First-principles data

| compound | symmetry | system | method | remark | result | measured |
|---|---|---|---|---|---|---|
| InGa2Te3 | C2/m | Ga-site vacancy (V(Ga)), site 4i at 0.24 0 0.29 | hybrid DFT (HSE06) | further charges may be stable | E(−/0) - E_VBM 0.05 eV; E_CBM - E(−/0) 1.56 eV; E(3−/−) - E_VBM 1.49 eV; E_CBM - E(3−/−) 0.13 eV | - |
| TiW3P4 | P-6m2 | - | DFT (r2SCAN) | - | mean atomic volume 15 Å³ per atom | - |
| NaLi2CoH6 | P-3m1 | - | DFT (r2SCAN) | - | electric field gradient (EFG) Vzz at sodium nuclei -3.32 ×10²¹ V/m²; η of the EFG at Na 0.00; modulus of the sodium nuclear quadrupole coupling e²Qq/h 8.35 MHz; maximum sodium nuclear quadrupole resonance (NQR) frequency 4.17 MHz; electric field gradient (EFG) Vzz at lithium nuclei 0.194 ×10²¹ V/m²; η of the EFG at Li 0.00 | - |
| Hf2RuSi2 | P4/mbm | (100) facet, 9.4 Å film | DFT (PBEsol) | - | electronic DOS in a window of about ±0.2 eV centered on the Fermi energy 0.629 states/eV per atom | - |
| Ge30As32Te38 glass (at.%) | - | - | r2SCAN+rVV10 | a learned potential made the glass | harmonic heat capacity at 500 K 0.261 J/(g K); harmonic heat capacity at 600 K 0.262 J/(g K) | - |
| LaMgZn2In | I-4m2 | - | DFT (r2SCAN) | metallic, and in good metals electrons carry most of the heat | Wiedemann–Franz electronic thermal conductivity at 300 K 34 W/mK; ratio of bulk modulus to shear modulus 1.50; speed of sound (longitudinal) 4.44 km s⁻¹; transverse speed of sound 2.64 km s⁻¹; mean sound velocity vm 2.92 km s⁻¹; Debye temperature 308 K; minimal lattice thermal conductivity (k_min) 0.68 W/mK | - |
| CsCoHfS3 | P2_1/m | - | DFT (r2SCAN) | - | E above hull 0.0 meV/atom; E_coh 4.88 eV atom⁻¹; density ρ 5.26 g/cm^3; energy of formation including the spin-orbit interaction -1.436 eV atom⁻¹ | - |
| PtCu2Sn4 | R-3m | - | DFT (r2SCAN) | - | imaginary dielectric function ε2 (interband only) at 3 eV 13; imaginary dielectric function ε2 (interband only) at 5 eV 5.9 | - |
| AuZnGa | F-43m | - | DFT (r2SCAN) | - | Au 5d projected DOS at the Fermi level (states/eV per Au atom) 0.083; Zn 3d projected DOS at the Fermi level (states/eV per Zn atom) 0.009; Ga 4s projected DOS at the Fermi level (states/eV per Ga atom) 0.090; Ga 4p projected DOS at the Fermi level (states/eV per Ga atom) 0.53 | - |
| zinc diphosphide | P4_12_12 | - | r2SCANh | - | E_f -0.3 eV atom⁻¹ | formation enthalpy = -0.3513 eV/atom (tetragonal, 298 K) |
| ScInGa2N4 | Cm | - | HSE06+BSE | - | refractive index n at 589 nm with electron-hole interaction 3.037 | - |
| ZrB | Pnma | - | DFT (r2SCAN) | - | C_abs/V of a small sphere in water (400–700 nm) 13 μm²/μm³; C_abs/V of a small sphere in water (700–1350 nm) 7.4 μm²/μm³ | - |
| Bi4MgO9 | P2/c | (010) facet | DFT (r2SCAN) | - | surface energy per unit area 0.5 J m⁻² | - |
| DyMg5Sb4 | P-3m1 | - | DFT (r2SCAN) | - | density ρ 4.81 g/cm^3; decomposition energy ΔEd (compound minus competing phases) 45 meV/atom; total density of states (TDOS) at EF 0.24 per eV per atom | - |
| Hf2NbBi | P4/mmm | - | HISS | - | lowest Γ-point phonon frequency excluding acoustic modes (imaginary reported as negative) 96.46 cm⁻¹ | - |
| As15Sb6Se17S62 glass (at.%) | - | - | r2SCAN with HSE06's shift | a learned potential made the glass | refractive index n at λ = 1550 nm 2.470 | - |
| MgAu2F12 | P-4m2 | - | PET-OMat-S+D3(BJ) (machine-learned potential) | - | mean atomic volume 16 Å³ per atom | - |
| Rb3NaAg2Bi2 | Pm | - | r2SCAN shifted to the HSE06 gap with spin–orbit coupling | - | theoretical absorption onset relative to the band gap 0.32 eV; direct absorption edge (α = 10 μm⁻¹) 1.61 eV; direct absorption coefficient at 589 nm 30 per μm; limiting efficiency of a 0.5-micrometre-thick solar cell based on the direct absorption spectrum 21.9 % | - |
| sodium dichromate | P-1 | - | DFT (r2SCAN) | - | n-type DOS effective mass 13 m₀; conduction band effective density of states Nc at 300 K 1.2e+21 cm⁻³; spacing of the two lowest CBs 0.00 eV; hole mass 15 m₀; mdh* 8.7 m₀; valence band effective density of states Nv at 300 K 6.5e+20 cm⁻³ | - |
| Cr8Co | I4/mmm | (100) surface, 8.4 Å film | SevenNet-l3i5 (machine-learned potential) | - | surface energy per unit area 3.5 J m⁻² | - |
| AgZnGa | I4mm | - | DFT (r2SCAN) | - | electric field gradient (EFG) Vzz at gallium nuclei -6.50 ×10²¹ V/m²; η of the EFG at Ga 0.00; modulus of the gallium nuclear quadrupole coupling e²Qq/h 26.9 MHz; maximum gallium nuclear quadrupole resonance (NQR) frequency 13.4 MHz | - |
| Sr2MnMoO6 | I4/m | - | hybrid DFT (HSE06) | - | theoretical band-gap energy 1.5 eV | - |
| C10H5BrCl2N2 | P2_1 | - | r2SCAN+rVV10 | - | mean atoms-in-molecules (AIM) basin volume for C 9.9 Å^3; mean atoms-in-molecules (AIM) basin volume for H 6.1 Å^3; mean atoms-in-molecules (AIM) basin volume for N 15.9 Å^3; mean atoms-in-molecules (AIM) basin volume for Br 32.7 Å^3; mean atoms-in-molecules (AIM) basin volume for Cl 29.8 Å^3 | - |
| Cs4Au2PAs | Amm2 | - | DFT (PBEsol) | - | E_f -0.5 eV atom⁻¹ | - |
| calcium magnesium nitride | P-3m1 | As substituting for N (As(N)), 1 in 18 | vdW-DF-cx | - | theoretical widest DOS gap near the Fermi level EF 1.781 eV; theoretical energy gap between occupied and unoccupied states 1.781 eV | undoped CaMg2N2 (trigonal P-3m1): band gap = 3.2 eV (powder, 300 K, diffuse reflectance) |
| half-Heusler ZrRuSb | - | - | DFT (r2SCAN) | - | average Bader charge of Zr 1.58 e; average Bader charge of Ru -1.24 e; average Bader charge of Sb -0.34 e | - |
| calcium pyrovanadate | C2/m | vanadium on the Ca site | r2SCAN with HSE06 band edges | - | ZPL of the conduction-band-to-defect transition (initial charge state +2) 2.47 eV; Franck-Condon shift dFC for capture of an electron by a center of charge +2 0.68 eV; mean phonon energy ħω for electron capture at q = +2 84 meV; lower limit of the Huang-Rhys parameter for electron capture at q = +2 8.2; classical electron capture barrier for charge state +2 1.16 eV; emission maximum assuming radiative electron capture by a center of charge +2 1.79 eV | - |
| ZnSiN2(100) covered by Zr5Te4(110) | - | - | r2SCAN+rVV10 | - | smallest cross-interface atomic separation 2.16 Å; interfacial dipole shift -0.877 eV | - |
| CrS2 | R3m | - | hybrid DFT (HSE06) | - | theoretical minimum direct band gap 1.13 eV | - |
| Pt12In3Ge | P4/mmm | - | DFT (r2SCAN) | - | imaginary dielectric function ε2 (interband only) at 3 eV 18; imaginary dielectric function ε2 (interband only) at 5 eV 7.3 | - |
| Al3AsSe3 | Cm | at 300 K | r2SCAN+rVV10 | - | median heat-carrier MFP 65 nm; κ-weighted median phonon speed 2.2 km s⁻¹; median τ of heat-carrying phonons 29 ps | - |
| niobium trisulfide | P2_1/c | Cl substituting for S (Cl(S)), site 4e at 0.13 0.07 0.92 | r2SCAN+rVV10 with HSE06 band edges | - | E_ZPL (hole capture, initial charge -1) 0.67 eV; relaxation energy for hole capture in charge state -1 0.15 eV; average phonon energy for hole capture in charge state -1 23 meV; lower bound on the electron–phonon coupling strength (Huang–Rhys S) for hole capture at defect charge -1 6.9; classical barrier height Eb for nonradiative h⁺ capture at q = -1 0.43 eV; luminescence band maximum for radiative capture of a hole by the defect with charge -1 0.52 eV | - |